{"compound": "As(0001)/ScN(100)", "method": "r2SCAN+rVV10", "remark": "this method failed a lab check: work of separation", "work of separation [J m⁻²]": 0.59}
{"compound": "ZnPbF₆", "space_group": "No. 148", "system": "[11̄00] axis strained uniaxially by +3%", "method": "PBE0+SOC", "lowest optical phonon frequency at Γ (imaginary shown as negative) [cm-1]": 76.10}
{"compound": "Ag₂MgCl₄", "space_group": "No. 227", "method": "HSE06 hybrid DFT", "computed band gap [eV]": 3.93}
{"compound": "Ga₃AlP₄", "space_group": "No. 121", "system": "self-trapped hole (STH)", "method": "r2SCAN meta-GGA", "remark": "no self-trapped carrier was found", "stabilisation energy of the self-trapped state [eV]": 0.00}
{"compound": "SrLaBi", "space_group": "No. 139", "method": "r2SCAN+rVV10", "reflection dip wavelength λ_dip [nm]": 690, "reflectance at the dip [%]": 33}
{"compound": "Ta₃WCN₂", "space_group": "No. 44", "method": "GGA-PBEsol", "reflectivity R(λ = 589 nm) [%]": 58.10, "refractive index n (λ = 589 nm)": 3.639, "refractive index n (λ = 193 nm)": 2.013}
{"compound": "K₂NaScF₆", "system": "(100)-oriented film, ≈12-Å-thick layer", "method": "r2SCAN meta-GGA", "ionisation energy [eV]": 7.12}
{"compound": "In3TiSn2O6", "space_group": "C2/c", "method": "HISS", "total magnetic moment per atom [μB/atom]": 0.13}
{"compound": "CuIn₂AsS₂", "space_group": "No. 119", "method": "r2SCAN meta-GGA", "In quadrupolar coupling constant CQ (absolute value) [MHz]": 58.5, "highest-frequency In NQR line [MHz]": 9.01, "EFG Vzz (As) [×10²¹ V/m²]": 4.63, "ηQ(As)": 0.00, "As quadrupolar coupling constant CQ (absolute value) [MHz]": 34.9, "highest-frequency As NQR line [MHz]": 17.4}
{"compound": "Sn₃IrS₈", "space_group": "No. 166", "method": "r2SCAN+rVV10", "spectral reflectance R(λ) at 450 nm [%]": 30, "spectral reflectance R(λ) at 550 nm [%]": 25, "spectral reflectance R(λ) at 633 nm [%]": 25, "spectral reflectance R(λ) at 650 nm [%]": 25}
{"compound": "gamma′-TiCo₃", "system": "(110) plane strained biaxially by +2.4%", "method": "MS-B86bl", "remark": "doubtful", "total magnetic moment per atom [μB/atom]": 0.71}
{"compound": "La₂Pt₂Ag₃", "space_group": "No. 12", "method": "r2SCAN meta-GGA", "EFG Vzz (La) [×10²¹ V/m²]": 4.62, "La quadrupolar coupling constant CQ (absolute value) [MHz]": 23.0, "highest-frequency La NQR line [MHz]": 4.76}
{"compound": "KLaCo₄Ge₂As₂", "space_group": "No. 123", "method": "r2SCAN meta-GGA", "B0 [GPa]": 52}
{"compound": "MnNiO₂", "space_group": "No. 65", "system": "under 12 GPa", "method": "GGA-PBEsol", "total magnetic moment per atom [μB/atom]": 1.07}
{"compound": "zinc blende ZnTe", "experiment": "refractive index = 2.72 (zincblende, at 2870 nm), electronic permittivity = 7.28", "method": "r2SCAN+rVV10 shifted to the HSE06 gap", "long-wavelength limit of the optical refractive index n∞": 2.73, "high-frequency dielectric constant ε∞": 7.44, "refractive index n (λ = 589 nm)": 3.00, "direct absorption onset at α = 1 μm⁻¹ [eV]": 2.36, "computed absorption onset energy minus bandgap [eV]": 0.03, "direct absorption onset at α = 10 μm⁻¹ [eV]": 3.35}
{"compound": "MoGaO3", "space_group": "C2/c", "system": "(110) surface, 13.4 Å film", "method": "r2SCAN+rVV10", "remark": "not the ground state; doubtful: it includes the strain energy of another functional's geometry", "surface energy σ [J m⁻²]": 1.21}
{"compound": "Ca(NH₃)₂Cl₂", "space_group": "No. 74", "method": "r2SCAN+rVV10", "mh* along b [m0]": 0.84, "hole eff. mass (c direction) [m0]": 3.4, "hole effective mass along the a axis [m0]": 3.5}
{"compound": "MnTiVTe4", "space_group": "Cm", "method": "r2SCAN meta-GGA", "remark": "not the ground state", "DOS near EF (about ±0.2 eV) [states/eV per atom]": 0.794, "spin polarisation in the vicinity of the Fermi level [%]": 16.55, "largest atomic spin magnetic moment [Bohr magnetons]": 3.802}
{"compound": "rock-salt ZrN", "space_group": "Fm-3m", "experiment": "bulk modulus = 216 GPa (single crystal, from measured single-crystal elastic constants)", "method": "PET-OMat-S (machine-learned potential)", "B0 [GPa]": 239}
{"compound": "Al₂SnO₅", "space_group": "No. 63", "system": "hole transport", "method": "r2SCAN + spin-orbit coupling", "thermopower at 300 K for a doping level of 1e+18 cm⁻³ [uV/K]": 775, "thermopower at 300 K for a doping level of 1e+19 cm⁻³ [uV/K]": 576, "thermopower at 300 K for a doping level of 1e+20 cm⁻³ [uV/K]": 379, "thermopower at 300 K for a doping level of 1e+21 cm⁻³ [uV/K]": 187}
{"compound": "C₂₂H₂₄N₂NiO₈", "space_group": "No. 2", "method": "r2SCAN+rVV10", "Js [T]": 0.048}
{"compound": "SrErIO₆", "space_group": "No. 163", "method": "r2SCAN meta-GGA", "remark": "4f levels left out", "formation energy relative to the convex hull [meV atom⁻¹]": 0.0, "ρ_calc [g/cm3]": 5.82, "formation enthalpy with spin-orbit coupling [eV atom⁻¹]": -2.097}
{"compound": "RbTlRuF₆", "space_group": "No. 216", "method": "GGA-PBEsol", "total magnetic moment per atom [μB/atom]": 0.22}
{"compound": "Hf₄TiS₅Se₅", "space_group": "No. 156", "system": "(0001) plane strained biaxially by -1%", "method": "r2SCANh", "remark": "doubtful: the run may have ended in a false, metastable or unconverged electronic or spin state", "computed minimum direct energy gap [eV]": 0.877}
{"compound": "rhombohedral Ni₃C", "system": "(101̄0) plane strained biaxially by -1%", "method": "HSEsol", "computed band gap [eV]": 0.00}
{"compound": "BiNbSbSe6", "space_group": "P3m1", "method": "r2SCAN+rVV10", "remark": "the magnetic order is undecided", "largest atomic magnetic moment [Bohr magnetons]": 0.61, "Js [T]": 0.00, "magnitude of the spin polarization at the Fermi level [%]": 0.00, "min(E_non-FM) − EFM [meV per magnetic atom]": 0.0}
{"compound": "C₂₄H₃₄N₄O₆", "space_group": "No. 2", "method": "HSE06 hybrid DFT", "computed Eg (direct) [eV]": 4.37, "computed band gap including spin-orbit coupling [eV]": 4.37}
{"compound": "C₁₂H₁₅Cl₂NO₄", "space_group": "No. 2", "method": "r2SCAN+rVV10", "shortest H–N bond length [Å]": 1.04, "shortest C–H bond length [Å]": 1.08, "shortest C–O bond length [Å]": 1.25, "shortest C–C bond length [Å]": 1.38, "shortest C–Cl bond length [Å]": 1.74}
{"compound": "LiNpO₂(AsO₄)", "space_group": "No. 2", "method": "r2SCAN shifted to the HSE06 gap", "long-wavelength limit of the optical refractive index n∞": 1.77, "high-frequency dielectric constant ε∞": 3.12, "refractive index n (λ = 589 nm)": 1.79, "long-wavelength refractive-index anisotropy": 0.045, "birefringence Δn at 589 nm": 0.042, "Abbe's number": 41}
{"compound": "AlInSe₃", "space_group": "No. 160", "method": "DFT-LDA", "ΔHf [eV atom⁻¹]": -0.64}
{"compound": "L10 PdZn", "method": "r2SCAN meta-GGA", "DOS at the Fermi level [per eV per atom]": 0.29}
{"compound": "Li2MgCrF6", "space_group": "P1", "method": "r2SCAN+U", "m*_DOS (electrons) [m0]": 16, "effective density of states in the conduction band at 300 K [cm^-3]": 1.5e+21, "separation between the lowest conduction band and the next one of the same spin [eV]": 1.11, "energy of the opposite-spin conduction band minimum above the CBM [eV]": 1.09, "mh* [m0]": 24, "hole density-of-states effective mass [m0]": 15}